HSE06 run on ordered HgBr0.5Cl0.5 (space group #198) finished: theoretical Eg = 3.34 eV
r2SCAN run on Pb2CuIn3S7 (space group #2), NSP calculation finished: theoretical Eg = 0.72 eV
r2SCAN run on NaReSiO6 (space group #149) finished: theoretical Eg = 2.02 eV
HSE06 run on Ca(ClO2)2 (space group C2/m) finished: theoretical Eg = 4.16 eV
HSE06@PBE run on BaSnF4 (space group P4/nmm), +2% uniaxial strain along [110] finished: theoretical Eg = 4.30 eV
HSE06 run on Ba2CdAs2 (space group Cmc21) finished: theoretical Eg = 1.07 eV
DD-r2SCANH with spin-orbit coupling run on SrSiO2(OH)2 (space group #43) finished: theoretical Eg = 9.08 eV
HSE06 run on RbNdO2 (space group #166) (remark: 4f levels left out) finished: theoretical Eg = 4.84 eV
HSE06 run on CsTlGe2Cl6 (space group #146) finished: theoretical Eg = 3.75 eV
revPBE run on Li3In2 (space group #166) finished: theoretical Eg = 0.00 eV
r2SCAN+rVV10 run on dicalcium nitride (space group #166) finished: theoretical Eg = 0.00 eV
HSE06 run on Tl6PbI10 (space group #163) finished: theoretical Eg = 1.65 eV
r2SCAN run on Li2CaZrO4 (space group #119) finished: theoretical Eg = 3.96 eV
r2SCAN run on TaZn3 (space group Pm-3m) finished: theoretical Eg = 0.00 eV
HSE06@PBE run on NiAs-type magnesium selenide (space group #194) finished: theoretical Eg = 3.43 eV [experiment: MgSe (zinc blende, F-43m): band gap = 4.05 eV (300 K)]
HSE06 run on thorium oxyfluoride (space group #11) finished: theoretical Eg = 7.16 eV
r2SCAN run on NiSi (space group Fm-3m) finished: theoretical Eg = 0.00 eV [experiment: NiSi (Pnma): band gap = 0 eV (metallic, no gap)]
PBEsol run on CaMg4B (space group #164) finished: theoretical Eg = 0.00 eV
HSE06 run on GaAlPSb (space group Pmm2), -3.6% uniaxial strain along [010] finished: theoretical Eg = 0.63 eV
HSE06 run on KSn4P3 (space group #166) finished: theoretical Eg = 0.00 eV
WC run on TiTa2NbN4 (space group #10), at a pressure of 6 GPa finished: theoretical Eg = 0.00 eV
HSE06@PBE run on ordered W0.5Mo0.5SSe (space group #187), -1% (0001) biaxial strain finished: theoretical Eg = 1.27 eV [experiment: W0.5Mo0.5SSe (alloy, P63/mmc): optical gap = 1.74 eV (nanostructure, UV-Vis absorbance)]
r2SCAN run on 24R-SiC (space group R3m) finished: theoretical Eg = 2.09 eV [experiment: band gap = 2.73 eV (24-layer polytype, optical)]
LDA run on rocksalt lead telluride (space group #225), at a pressure of 3 GPa finished: theoretical Eg = 0.39 eV [experiment: PbTe (NaCl type, Fm-3m) at ambient pressure: band gap = 0.29 eV (at L)]
PBE run on manganese dioxide (space group #10) finished: theoretical Eg = 0.64 eV [experiment: MnO2 (P42/mnm): band gap = 0.26 eV (powder)]
LDA run on B1 lithium chloride, +3% (110) biaxial strain finished: theoretical Eg = 5.72 eV [experiment: unstrained LiCl (NaCl structure, Fm-3m): band gap = 9.4 eV]
r2SCAN+U run on Cr2NF3 (space group #44) finished: theoretical Eg = 0.00 eV
r2SCAN run on AuGa2 (space group Fm-3m), +2.4% uniaxial strain along [001], other dimensions held finished: theoretical Eg = 0.00 eV [experiment: unstrained AuGa2 (CaF2 type, Fm-3m): band gap = 0 eV (a metal, no gap)]
PBEsol run on lithium fluoride, at a pressure of 10 GPa finished: theoretical Eg = 10.12 eV [experiment: LiF (rock salt, Fm-3m) at ambient pressure: band gap = 13.7 eV (mostly low-temperature values)]
PBE0@PBE run on Sr3SO6, 2D sheet finished: theoretical Eg = 4.81 eV
PBE0 run on rutile tin dioxide, -3% (001) biaxial strain, out-of-plane dimension fixed finished: theoretical Eg = 4.18 eV [experiment: unstrained SnO2 (rutile, P42/mnm): band gap = 3.5 eV]
HSE06 run on Tl2CdSnS4 (space group #121) finished: theoretical Eg = 1.44 eV